First-principles data

Formula & Symmetry & Case & Theory & Remark & Result & expt. \\
\hline
ordered Rb₀.₅Li₀.₅Br & Immm, orthorhombic & ε_[100] = -0.75%, uniaxial & HSE06 & - & calculated E_g^dir 5.456 eV & - \\
YGaF₆ & C2/m, monoclinic & - & r2SCAN+rVV10 & elastically unstable & elastic modulus c11 193 GPa; elastic modulus c12 2.3 GPa; elastic modulus c13 111 GPa; elastic modulus c22 62.7 GPa; elastic modulus c23 -2.5 GPa; elastic modulus c33 148 GPa & - \\
Sr₅Rh & Pnma, orthorhombic & - & r2SCAN & - & E_form -0.13 eV per atom & - \\
RhSi (111) (P2₁3) grown on SrMg₂As₂ (0001) (P-3m1) & - & - & r2SCAN+rVV10 & - & shortest film–substrate distance 2.55 Å; dipole-induced potential shift at the interface 1.39 eV & - \\
ZrSn₂S₅Se & P3m1, trigonal & -0.8% equibiaxial strain in (0001) & sX-LDA & - & atomic volume 22.5 A^3/atom & - \\
Mo₃RhAl₄ & Cmmm, orthorhombic & - & PBEsol & - & minimum optical phonon frequency ω_min at the Γ point (imaginary modes negative) -76.71 cm-1 & - \\
Ba2Zn2Al & C2/m & (010) surface, 9.9 Å film & r2SCAN & - & average DOS within approximately ±0.2 eV of the Fermi level 0.604 states/eV per atom & - \\
C4H10Cu2I2N2 & C2/c & - & r2SCAN+rVV10 & - & E_form -0.18 eV per atom & - \\
SrDyAgSe₃ & P2₁/m, monoclinic & - & r2SCAN+rVV10 & - & ΔE(VB1–VB2) 0.21 eV & - \\
MgPt6Al & P4/mmm & - & r2SCAN & - & E_form -0.67 eV per atom & - \\
ScMgZr₂N & P4/mmm, tetragonal & - & r2SCAN & - & unscreened Drude plasma energy 3.76 eV; lowest plasmon excitation energy 13.80 eV; percentage of solar radiation absorbed by an opaque slab 48 %; luminous transmittance of a 10 nm thick film 26 %; energy width ΔE of the hyperbolic window 0.00 eV; avg. Im ε_inter for λ from 800 to 2500 nm 20 & - \\
amorphous Al48La23B16Si13 oxynitride with 31% N & - & - & r2SCAN & a learned potential made the glass & static k value 12.238 & - \\
Ba2RhTeO6 & R-3m & - & r2SCAN & without LO-TO splitting & highest optical phonon frequency at Γ 663 cm-1 & - \\
Aurivillius-phase strontium bismuth tantalate & Cmc2₁, orthorhombic & - & r2SCAN+rVV10 & - & work of adhesion to Ag(001) (r2SCAN+rVV10) 0.87 J/m2 & - \\
CeAgGe & P6₃mc, hexagonal & - & r2SCAN & - & maximum spin magnetic moment on a single atom 0.755 μ_B & ordered moment = 1.6 μB (for Ce, neutron powder diffraction) \\
Ca₃Ga₃SbSi₂O₁₄ & P321, trigonal & electrons as charge carriers & r2SCAN with spin–orbit coupling & - & peak relaxation-time-normalized power factor at 300 K 2.8 ×10¹⁰ W/(m K² s); peak relaxation-time-normalized power factor at 600 K 7.5 ×10¹⁰ W/(m K² s); peak relaxation-time-normalized power factor at 900 K 13 ×10¹⁰ W/(m K² s) & - \\